BaSn3As3 (R-3) | r2SCAN+rVV10 | absorption of a small sphere in water (400 to 700 nm) 6.4 μm²/μm³ | absorption of a small sphere in water (700 to 1350 nm) 4.5 μm²/μm³
LaYAuSi3 (Fmmm) | r2SCAN meta-GGA | electrons per atom (filled shells, Au 5d) 9.5 | band centre from the Fermi level (filled shells, Au 5d) -6.10 eV | electrons per atom (filled shells, Si 3p) 3.0 | band centre from the Fermi level (filled shells, Si 3p) -3.78 eV
C9H12O3 (P-1) | r2SCAN+rVV10 | volume 8.3 Å³/atom; vs measured: volume = 8.92 Å³/atom (173 K, diffraction)
Y2Cu2In3 (C2/m) | r2SCAN meta-GGA | bulk modulus 79 GPa
double perovskite Sr2YSbO6, strontium vacancy | r2SCAN with HSE06 band edges | unpaired electrons (charge +4) 0.00 | unpaired electrons (charge +1) 1 | unpaired electrons (charge 0) 0.00 | unpaired electrons (charge -1) 1 | unpaired electrons (charge -2) 0.00
Ga0.75Al0.25N/Al0.875In0.125N interface on a (0001) ZnO substrate | HSE06 + SOC (remark: this method failed a lab check: barrier for holes) | hole barrier from the first layer into the second 0.310 eV
MgPd2Ga4 (P42/mnm) | r2SCAN meta-GGA | unscreened plasma energy of free electrons 4.89 eV | least unscreened plasma energy over polarisations 4.81 eV | lowest plasmon 14.13 eV | plasmonic quality −ε1/ε2 at 633 nm 0.24 | sunlight absorbed by an opaque piece 33 % | daylight through a 10 nm film 14 %
ErPtAs (P63/mmc) | r2SCAN meta-GGA | resistivity times mean free path along worst axis 45.8 ×10⁻¹⁶ Ω m²
Mg4AgZn (I422) | r2SCAN meta-GGA | width of hyperbolic range 0.00 eV | mean interband ε2 from 800 to 2500 nm 66
Al2O3 (Pbcn), P substituting for Al, 1 in 16 | SevenNet-l3i5 (machine-learned potential) | substitution energy 6.07 eV
NaCaSb (P-62m) | r2SCAN+rVV10 | distance to the next valence band 0.15 eV
Ba3As2S8 (P-3m1) | r2SCAN+rVV10 | volume 26.4 Å³/atom
PdAu15 (P-6m2) | r2SCAN meta-GGA | mean on site force constant (Pd) 90 N/m | mean on site force constant (Au) 95 N/m
Hf4VIr3 (I4/mmm) | r2SCAN meta-GGA | sizes of spin moments (with spin-orbit coupling, V) 1.24 μB | net spin moment (with spin-orbit coupling) 0.79 μB per formula unit
TmCu2Ge2 (I4/mmm) | r2SCAN meta-GGA | shear modulus 60.5 GPa | Young's modulus 154 GPa | Poisson ratio 0.28 | density 9.00 g/cm³ | hydrostatic bulk modulus 114 GPa | universal anisotropy index 0.08
Sr3P14 (P21/c) | r2SCAN meta-GGA | shear modulus 14.9 GPa | Young's modulus 37.2 GPa | Poisson ratio 0.25 | density 2.85 g/cm³ | hydrostatic bulk modulus 24.2 GPa | universal anisotropy index 0.37
LiBaIn (I4/mmm) | r2SCAN meta-GGA | states at the Fermi level per eV per atom of its element (Ba 5d) 0.59 | states at the Fermi level per eV per atom of its element (In 5s) 0.015 | states at the Fermi level per eV per atom of its element (In 5p) 0.77
Ti2Pd2InAl (P-6m2) | r2SCAN meta-GGA | states at the Fermi level per eV per atom of its element (Ti 3d) 1.25 | states at the Fermi level per eV per atom of its element (Pd 4d) 0.22 | states at the Fermi level per eV per atom of its element (In 5s) 0.028 | states at the Fermi level per eV per atom of its element (In 5p) 0.33 | states at the Fermi level per eV per atom of its element (Al 3p) 0.33
YRh2Sb2 (P4/nmm) | r2SCAN meta-GGA | magnetisation 0.040 T | spin polarisation at Fermi level 7 %
GaAlB3N5 (R3m), -0.75% biaxial strain in the (0001) plane | r2SCAN meta-GGA | volume 7.7 Å³/atom
Sc2TiAl (P4/mmm) | r2SCAN meta-GGA | width of hyperbolic range 0.00 eV | mean interband ε2 from 800 to 2500 nm 33
Pb6B10O21 (P-1), boron vacancy, site 2i at 0.28 0.83 0.24 | r2SCAN with HSE06 band edges (remark: further charges may be stable) | unpaired electrons (charge +1) 2 | unpaired electrons (charge 0) 1 | unpaired electrons (charge -2) 1 | unpaired electrons (charge -3) 0.00
MgMnBi2S4Cl2 (C2/m), neutral bismuth vacancy, 30-atom cell | GGA-PBEsol (remark: not the ground state) | net spin moment of the cell 12 μB | largest spin moment on one atom 3.828 μB
Rb3Na3MnBr8 (R-3m) | r2SCAN + SOC | magnetic anisotropy constant 0.0072 MJ/m³ | magnetic anisotropy energy 0.022 meV per magnetic atom | spin magnetisation 0.12 T
SrPd4O8 (R-3m), +3% biaxial strain in the (0001) plane, other dimensions held | PBEsol+DMFT | largest lasting moment of a d shell in the paramagnet 1.529 μB | largest instantaneous moment of a d shell 1.657 μB
niobium hemicarbide (Nb2C) (P-3m1), at 300 K | r2SCAN meta-GGA | median speed (heat carriers along the best direction) 2.0 km/s | median lifetime (heat carriers along the best direction) 44 ps
ZnO (F-43m), H substituting for O, 1 in 16 | r2SCAN meta-GGA (remark: doubtful) | substitution energy 4.70 eV
Ba2GaSnP (P21/m) | HSE06 hybrid DFT | calculated band gap 0.24 eV
CoFeCrO4 (P4122) | HSE06 hybrid DFT | calculated least direct gap 3.20 eV
K2MgRh2O6 (R-3) | r2SCAN meta-GGA | quadrupole coupling size (O) 4.37 MHz | highest NQR line (O) 1.24 MHz
copper cyanide (CuCN) (P6mm), -1.2% biaxial strain in the (11-20) plane | HSE06 hybrid DFT | calculated smallest direct gap 3.519 eV | hole mass (harmonic mean over directions) 2.027 m_e
gray elemental selenium, substitutional phosphorus dopant | HSE06 hybrid DFT | transition level above valence band (0/-1) 0.78 eV | transition level below conduction band (0/-1) 0.79 eV